Calculated properties

At the r2SCAN+rVV10 level, monoclinic CsAcHgS₃ (P2₁/m) shows an energy above the convex hull of 73 meV per atom, a cohesive energy per atom of 3.93 eV per atom, a theoretical density of 5.40 g/cc and a ΔEf with SOC of -1.503 eV per atom.
According to r²SCAN, tetragonal Sr₂Ir₄ZnSb₃ (P4̄m2) has a magnitude of the Zn quadrupole coupling constant of 3.69 MHz and a highest-frequency Zn NQR line of 1.11 MHz.
According to r2SCAN+rVV10, rhombohedral ZrHSeI (R3m) has a B/G of 1.62, a longitudinal wave speed cL of 3.60 km s⁻¹, a shear sound velocity of 2.10 km s⁻¹, an average acoustic velocity of 2.33 km s⁻¹, a Debye temperature TD of 252 K and a theoretical minimum κL of 0.57 W/mK.
At the PBEsol level, rhombohedral AgRhS₂ (R3m) shows a relative total energy (R3̄m phase taken as zero) of 35.77 meV per atom, a hole effective mass (harmonic mean over directions) of 1.677 m0, a modulus of rigidity (Hill average) of 31.48 GPa, a Young's modulus (Voigt–Reuss–Hill average) of 86.08 GPa and a Poisson's ratio (Hill) of 0.367.
According to r²SCAN, monoclinic Ag₃Rh(PO₄)₂ (C2/m) (remark: has imaginary modes) has a high-frequency dielectric constant ε∞ of 4.57, a refractive index n of 2.14, a birefringence δ of 0.067, a sub-bandgap reflectance of 0.132, an electronic polarizability αe of 21.6 Å³ per formula unit and a wavenumber of the highest-lying longitudinal polar phonon of 1111 1/cm.
According to r2SCAN+rVV10, monoclinic K₂Hg₃Te₂ (C2/m) has a mh at 15° to [100] of 0.51 m0, an effective mass of holes in the b direction of 1.4 m0 and a hole mass 15° off the ab-plane normal of 2.9 m0.
At the r²SCAN level, rhombohedral ScRu₂RhGa₄ (R3̄m) shows a resistivity–mean free path product along the worst axis of 51.6 ×10⁻¹⁶ Ω m².
According to LDA, a sheet of PoSbBr (P3m1) (4 layers) has a cleavage energy of 0.64 J/m2.
At the r2SCAN+rVV10 level, Y₂BiO₂ (103) [I4/mmm]/Cu (100) [Fm3̄m] shows a work of separation W_sep of 1.61 J/m2, a d_min (film–substrate) of 2.04 Å and a contact potential difference V_CPD of -0.902 eV.
According to optB88-vdW, orthorhombic gallium monochloride (Cmcm) has a lowest zone-centre optic mode frequency (negative when imaginary) of 38.35 1/cm.
According to RS-DDH, cuprite (copper(I) oxide) (+1.5% biaxial strain in the (111) plane) has a theoretical band gap Eg of 1.55 eV. When unstrained Cu2O (cuprite, Pn-3m) is measured, the band gap is 2.17 eV.
According to r2SCAN with HSE06 band edges, a Si(N) center in rhombohedral Al₂(CN₂)₃ (R3̄c) (in equilibrium with the phases into which the crystal would decompose) (remark: further charges may be stable) has an E_f(q = +3, EF = E_VBM) of 1.89 eV, an E_f(q = +2, EF = E_VBM) of 4.37 eV, an E_f(q = +1, EF = E_VBM) of 6.50 eV, an E_f(q = 0, EF = E_VBM) of 8.92 eV and an E_f(q = -1, EF = E_VBM) of 12.05 eV.